Simulation summary

r²SCAN+rVV10 run on LiVO3 (lithium vanadium oxide) (C2/m) finished: calculated density = 2.72 g/cm³, formation energy ΔE_cp relative to the most competing phases = 21 meV/atom, E_coh = 5.55 eV per atom; vs lab value: LiVO3 (C2/c): density 3.005 g/cm³ (single crystal, Archimedes)
r²SCAN+rVV10 run on Ba2H2Te (I4/mmm) finished: calculated density = 5.08 g/cm³, formation energy ΔE_cp relative to the most competing phases = -8 meV/atom, E_coh = 3.58 eV per atom
r²SCAN+rVV10 run on Cs2CdPdBr6 (cesium cadmium palladium bromide) (Fm-3m) finished: calculated density = 5.12 g/cm³, E_coh = 2.88 eV per atom, total density of states (TDOS) at E_F = 0.069 per eV per atom
rev-vdW-DF2 run on Lu2OBrCl5 (Cm), treated as non-magnetic finished: calculated density = 4.29 g/cm³
r²SCAN+rVV10 run on Na2ZrGeSe4 (P2/m) finished: calculated density = 4.71 g/cm³, formation energy ΔE_cp relative to the most competing phases = 24 meV/atom, E_coh = 4.08 eV per atom
r2SCAN meta-GGA run on Y2RhSi2 (yttrium rhodium silicide) (C2/m) finished: calculated density = 5.70 g/cm³, formation energy ΔE_cp relative to the most competing phases = -5 meV/atom, E_coh = 5.64 eV per atom, total density of states (TDOS) at E_F = 0.40 per eV per atom
r2SCAN meta-GGA run on CaBN (C2/m) finished: calculated density = 2.65 g/cm³, E_coh = 5.39 eV per atom, total density of states (TDOS) at E_F = 0.192 per eV per atom
r2SCAN meta-GGA run on BaSrScAlTe5 (Cmc21) finished: calculated density = 5.10 g/cm³, formation energy ΔE_cp relative to the most competing phases = 28 meV/atom, E_coh = 4.03 eV per atom
r2SCAN meta-GGA run on intermetallic KPd5Pb3 (P4/mmm) finished: calculated density = 9.66 g/cm³, E_coh = 3.62 eV per atom, total density of states (TDOS) at E_F = 0.23 per eV per atom
r2SCAN meta-GGA run on Sc2TiO5 (scandium titanium oxide) (C2/m) finished: calculated density = 4.01 g/cm³, E_coh = 6.98 eV per atom
r²SCAN+rVV10 run on CsTl2VO4 (cesium thallium vanadium oxide) (I-42m) finished: calculated density = 6.72 g/cm³, E_coh = 4.62 eV per atom
GGA-PBE run on fluorite CaF2 finished: calculated density = 3.10 g/cm³, E_coh = 5.33 eV per atom; vs lab value: density 3.2 g/cm³ (fluorite, specific gravity), cohesive energy 1548 kJ/mol (298 K, enthalpy of atomization at 25 C)
GGA-PBE run on Cr4Pt3Ge (chromium platinum germanide) (I4/mmm) finished: calculated density = 12.53 g/cm³, formation energy ΔE_cp relative to the most competing phases = 28 meV/atom, E_coh = 4.87 eV per atom, total density of states (TDOS) at E_F = 0.44 per eV per atom
GGA-PBEsol run on BaGaGeH (P3m1) finished: calculated density = 5.704 g/cm³, average nearest-neighbor distance ⟨d_NN⟩ = 2.138 Å, lattice constant a = 4.306 Å, c-axis length = 5.088 Å, Ga-site bond distance averaged over the first neighbor shell = 1.731 Å; vs lab value: a = 4.334, c = 5.189 Å (diffraction)
r2SCAN meta-GGA run on LaTaO4 (lanthanum tantalum oxide) (Cmc21) finished: calculated density = 7.76 g/cm³, formation energy ΔE_cp relative to the most competing phases = -49 meV/atom, E_coh = 7.39 eV per atom
GGA-PBEsol run on double perovskite LiLa2RuO6 finished: calculated density = 6.64 g/cm³
r2SCAN meta-GGA run on BaSiN2 (Cccm) finished: calculated density = 5.04 g/cm³, formation energy ΔE_cp relative to the most competing phases = 58 meV/atom, E_coh = 5.39 eV per atom
r2SCAN meta-GGA run on intermetallic Ca7Ir3 (Im-3m) finished: calculated density = 5.35 g/cm³, E_coh = 3.88 eV per atom, total density of states (TDOS) at E_F = 0.56 per eV per atom
r²SCAN+rVV10 run on Tl2HfI6 (thallium hafnium iodide) (P21/c) finished: calculated density = 6.33 g/cm³, formation energy ΔE_cp relative to the most competing phases = -40 meV/atom, E_coh = 3.17 eV per atom
r2SCAN meta-GGA run on intermetallic Ni2Ga3Bi (P-3m1), treated as non-magnetic finished: calculated density = 8.44 g/cm³, E_coh = 3.65 eV per atom, total density of states (TDOS) at E_F = 0.31 per eV per atom
r2SCAN meta-GGA run on BaSrPBr (R3m) finished: calculated density = 4.02 g/cm³, formation energy ΔE_cp relative to the most competing phases = 7 meV/atom, E_coh = 3.97 eV per atom
r2SCAN meta-GGA run on K3Au3Sb2 (potassium gold antimonide) (R-3m) finished: calculated density = 6.46 g/cm³, formation energy ΔE_cp relative to the most competing phases = -29 meV/atom, E_coh = 2.79 eV per atom
r2SCAN meta-GGA run on NiAs-type PtBi (P63/mmc) finished: calculated density = 14.58 g/cm³, formation energy ΔE_cp relative to the most competing phases = -71 meV/atom, E_coh = 4.26 eV per atom, total density of states (TDOS) at E_F = 0.44 per eV per atom
r2SCAN meta-GGA run on NaIO3 (Pnma) finished: calculated density = 4.45 g/cm³, formation energy ΔE_cp relative to the most competing phases = -95 meV/atom, E_coh = 3.13 eV per atom; vs lab value: density 4.3 g/cm³